At the HSE06 level, AlB2-type ScB2 [P6/mmm] (+0.8% biaxial strain in the (0001) plane) shows a theoretical VBM–CBM gap of 0.00 eV. When unstrained ScB2 (P6/mmm) is measured, the band gap is 0 eV (a metal, no gap). At the r2SCAN shifted to the HSE06 gap level, hexagonal barium gallium nitride Ba3GaN3 [P63/m] shows a theoretical offset of the absorption onset above the band gap of 0.44 eV, a threshold energy for direct absorption of 10 per micrometer of 2.18 eV, a direct absorption coefficient at 589 nm of 8.2 per μm and a theoretical maximum power conversion efficiency of a 0.5 μm thick solar cell from direct absorption of 20.2 %. According to r²SCAN, SrMg5Cu2 [Immm] has a n(Cu 3d) per atom summed over filled states of 9.9 and a DOS-weighted average of E − EF over occupied Cu 3d states of -3.09 eV. At the r2SCAN+U level, Ba2CoF6 [Cmce] (at 300 K) shows a 50% thermal conductivity accumulation frequency of 47 cm^-1 and a 90% thermal conductivity accumulation frequency of 117 cm^-1. At the r²SCAN level, monoclinic GeNb2O6 [C2/c] shows a theoretical VBM–CBM gap of 2.11 eV. According to PBEsol+DMFT, tetragonal TaNi2Al3 intermetallic [P4/mmm] has a max. long-lived d moment (PM state) of 0.040 μ_B, an instantaneous d-shell moment (maximum over sites) of 0.924 μ_B and a quasiparticle mass renormalization of 1.091. At the r2SCAN+SOC level, orthorhombic zirconium platinum germanide ZrPtGe [Pnma] shows a volume of 17.1 A^3/atom. As measured, it has a volume of 16.91 Å³/atom (295 K, diffraction). According to r²SCAN, tetragonal strontium rhodium arsenide SrRh4As3 [P4/mmm] has a real part ε1 of the complex permittivity for 633 nm light of -1.4 and an imaginary permittivity ε″ at 633 nm of 18. At the r²SCAN level, orthorhombic Fe3Ir intermetallic [Immm] shows an elastic modulus c44 of 58.3 GPa, an elastic modulus c55 of 129 GPa and an elastic modulus c66 of 141 GPa. According to r2SCAN with spin–orbit coupling, orthorhombic Mn [Cmcm] has an E_MCA of 0.080 meV per magnetic atom. At the r²SCAN level, Na3Hg2F8 [C2/m] shows a magnetic moment at the Hg site of 0.16 μ_B. According to r²SCAN, NaSnO(AsO4) [C2/c] has a theoretical min. direct gap of 3.02 eV and a theoretical fundamental gap including spin–orbit effects of 3.02 eV. At the r2SCAN+rVV10 shifted to the HSE06 gap level, C12H10Na2O6P2 [C2/c] shows a refractive index nb at 589 nm of 1.65, a refractive index at 26° from [001] at a wavelength of 589 nm of 1.79 and a refractive index at 589 nm in a direction 36° from the a axis of 2.11. At the r2SCAN+SOC level, the (1 0 0) facet of orthorhombic La3Cu intermetallic [Pnma] (7.0 Å film) shows a workfunction of 2.84 eV. According to r²SCAN, the Sb 3d core level of InSbSe3 [Pnma] (reference: antimony, in space group 166) has a BE relative to the VBM of 528.47 eV, a XPS chemical shift of 0.27 eV, an initial-state BE shift of -0.37 eV and a core-hole screening contribution to the binding energy shift of 0.64 eV. At the r²SCAN level, tetragonal palladium copper gallium phosphide Pd4CuGaP [P4/mmm] shows a theoretical VBM–CBM gap of 0.00 eV. According to r²SCAN, tetragonal yttrium platinum indium germanide Y2Pt4InGe3 [P-4m2] has a shortest Pt–Ge distance of 2.39 angstrom, a shortest Pt–In distance of 2.67 angstrom and a shortest Y–Ge distance of 3.17 angstrom. According to PBEsol+DMFT, orthorhombic MnFe3PtNi3 intermetallic [Imm2] (-0.5% biaxial strain in the (001) plane) has a theoretical VBM–CBM gap of 0.00 eV. According to SCAN, SnSi5C6 [P-4m2] (remark: doubtful: it includes the strain energy of another functional's geometry) has a formation energy per atom of -0.08 eV atom⁻¹. At the r²SCAN level, cubic vanadium palladium arsenide V6PdAs [Pm-3] shows an average vanadium spin moment with its induced spin polarisation included of 0.48 μ_B. At the HSE06 level, monoclinic lithium europium lutetium selenide LiEuLuSe3 [C2/m] shows a theoretical min. direct gap of 1.18 eV. According to HSE06, Nd on Cd's site in Mg2CdZn2Te5 [I-4m2] (remark: 4f levels left out) has a charge-state transition level (0/+) referenced to the VBM of 2.20 eV, a charge-state transition level (0/+) under the CBM of 0.13 eV, a charge-state transition level (-/0) referenced to the VBM of 2.29 eV and a charge-state transition level (-/0) under the CBM of 0.03 eV. According to TASK, SrB2PtO6 [R-3] (-2.4% biaxial strain in the (0001) plane) has a theoretical minimum direct band gap of 3.265 eV. According to HSE06, tetragonal Zn2AsI [I-42d] has a formation energy per atom of -0.44 eV atom⁻¹.